Simulation summary

According to r2SCAN+U, LiFeO2 (R-3m) has a formation energy per atom of -1.72 eV per atom. When LiFeO2 (alloy, Fm-3m) is measured, the formation enthalpy is -750.7 kJ/mol (solution calorimetry).
At the r2SCAN level, ScTiB₄ (P6/mmm) shows an intraband plasma energy at the r2SCAN level of 5.33 eV, a r2SCAN resistivity of a square wire of width 8 nm at 300 K of 18.1 μΩ cm, a Ziman resistivity ρ_e-ph at T = 77 K (r²SCAN) of 0.16 μΩ cm, a r2SCAN phonon-limited TCR at 300 K of 0.56 % per K, an electron transport lifetime τ_tr at 300 K (Drude model, r2SCAN) of 24.2 fs and a resistivity anisotropy ρ_max/ρ_min (r2SCAN) of 1.18.
At the PBE level, GaAs shows a Voigt-Reuss-Hill Poisson ratio ν_VRH of 0.227, an empirical-model Hv of 6.119 GPa, a longitudinal sound velocity v_l (polycrystalline) of 4.764 km/s, a transverse sound velocity v_t of the polycrystalline aggregate of 2.832 km/s and a Debye characteristic temperature from elastic data of 324.7 K. Experimentally, it has a Poisson's ratio of 0.24, a Vickers hardness of 6.8 GPa (load 0.5 N, 295 K), a longitudinal speed of sound of 5.2 km/s (293 K), a transverse speed of sound of 3.35 km/s (300 K) and a Debye temperature of 344 K (0 K).
According to r2SCAN+rVV10, Li₃LaI₆ (C2/m) has a net spin moment of 0.00 Bohr magnetons per atom.
At the r2SCAN level, L12 PtCu₃ (uniaxial strain ε = +1.2% along [001]) shows an average volume per atom of 12.5 Å^3/atom.
At the r2SCAN level, CuP2O6 (I-42d) shows a computed bandgap energy of 2.25 eV.
According to r2SCAN+U, Mn₅O₉ (P2/m) has a net spin moment of 0.00 Bohr magnetons per atom.
According to LDA, body-centered cubic Ba (at a pressure of 4.5 GPa) has an average volume per atom of 39.0 Å^3/atom. In the lab, Ba (Im-3m) at ambient pressure shows a volume of 63.44 Å³/atom (300 K, diffraction).
According to r2SCAN, IrSnAs (F-43m) has a net spin moment of 0.00 Bohr magnetons per atom.
According to PBE+D3(BJ), a sheet of W₂Se₃Te (C2/m) (layer number N = 1) has a cleavage energy of 0.59 J m-2.
According to r2SCAN, fcc Ir (Fm-3m) (+3.6% uniaxial strain along [001], other dimensions held) has a density of states N(E) averaged over approximately E_F ± 0.2 eV of 0.931 states/eV per atom, an average Fermi velocity of 7.826 10⁵ m/s, a Drude ħω_p (rms average over x, y and z) of 10.37 eV, a basal-plane Drude plasma energy ħω_p of 10.30 eV, a ħω_p,c of 10.50 eV and an orientationally averaged ρλ figure of merit of 3.834 10⁻¹⁶ Ω m². When Ir (Fm-3m) is measured, the product of resistivity and mean free path is 3.8 10⁻¹⁶ Ω m² (film, 295 K, by Fuchs' model, Fuchs-Sondheimer fit of resistivity against thickness).
According to PBEsol, HgIn (R-3m) has a net spin moment of 0.00 Bohr magnetons per atom.
According to derived from HSE06 and from r2SCAN's bands fitted to HSE06's (with spin-orbit coupling), Bi₂SeS₂ (R-3m) (temperature: 300, bands: hse06, carriers: electrons, doping: 19) has a computed E_g^SOC of 0.68 eV.
At the WC level, TiWN (P3m1) shows a formation energy per atom of -1.04 eV per atom.
At the MACE-MPA-0 (machine-learned potential) level, Zn2STe (P-4m2) (-1.5% biaxial strain in the (001) plane) shows a strain energy of 2.294 meV per atom and a mean biaxial stress (tension positive) of -0.989 GPa.
According to r2SCAN+rVV10, BiInSe2S (Pnma) has a formation energy per atom of -0.57 eV per atom.
According to HSE06, GaAlGeO5 (Cc) has a computed bandgap energy of 5.24 eV.
According to r2SCAN, KZn(SO₄)F (P4/n) has a net spin moment of 0.00 Bohr magnetons per atom.
At the r2SCAN+rVV10 level, Hg₃UO₆ (R-3) shows a net spin moment of 0.00 Bohr magnetons per atom.
At the r2SCAN+rVV10 level, CsBiZrS₄ (Pmc2₁) shows a mass per unit volume of 4.98 g/cm³, an energy above the convex hull of competing phases of -5 meV per atom and an E_coh per atom of 4.41 eV per atom.
At the GW (G₀W₀@PBEsol) level, Li₂CN₂ (I4/mmm) shows a computed bandgap energy of 5.94 eV.
At the PW91 level, RuCuAl2 (P4/mmm) shows a lowest zone-center optical phonon frequency (negative if imaginary) of 131.5 1/cm.
At the PBE level, LuF₃ (R-3) shows a formation energy per atom of -3.88 eV per atom. In experiments on LuF3 (Pnma), the formation enthalpy is -1701 kJ/mol (298 K).
According to PW91, MgCdPb₂O₄ (Pm) (+5.4% shear deformation between [001] and [010]) (remark: doubtful) has a m_h* (harmonic average over directions) of 2.708 m0.
At the r2SCAN level, Ca2YbTl2H2 (I4/mmm) shows a net spin moment of 0.00 Bohr magnetons per atom.
According to r2SCAN, LiCuMnS₂ (P2/m) has a largest site-resolved magnetic moment of 3.93 μ_B, a volume magnetization μ_0M of 0.00 T and a FM stabilisation energy against the most favourable competing order of -230 meV per magnetic atom.
At the PBEsol level, α-Ta shows a room-temperature resistivity of 12.5 μΩ cm. In the lab, it shows a resistivity of 13.5 μΩ cm (body-centered cubic, 293 K).
At the r2SCAN level, NaHgBS₃ (P-6c2) shows a high-frequency dielectric constant ε_∞ of 4.98.
According to HSEsol, Ba₂SbCl₃ (Pnma) has a computed smallest valence-to-conduction band separation at the same k-point of 1.47 eV, a computed E_g^SOC of 1.41 eV, a mass per unit volume of 4.61 g/cm³ and an energy above the convex hull of competing phases of 108 meV per atom.
At the r2SCAN+rVV10 level, BiInTe₃ (P2₁/m) shows a formation energy per atom of -0.32 eV per atom.
According to r2SCAN, Cd-doped GaSb (10^18.82 cm⁻³) grown at 550 °C with an anion share of 0.6 has a log₁₀ of the hole density in cm⁻³ of 18.83, an acceptor ionization energy E_A of 0.0120 eV and a thermodynamic supersaturation of -0.457 eV.
According to r2SCAN, UAlSi (I-4m2) has a formation energy per atom of -0.34 eV per atom.